BeO (space group P63/mmc) was studied in r²SCAN+rVV10, where its volume equals 8 Å³/atom. Measurements on BeO (P63mc) find a volume of 6.90 Å³/atom (diffraction).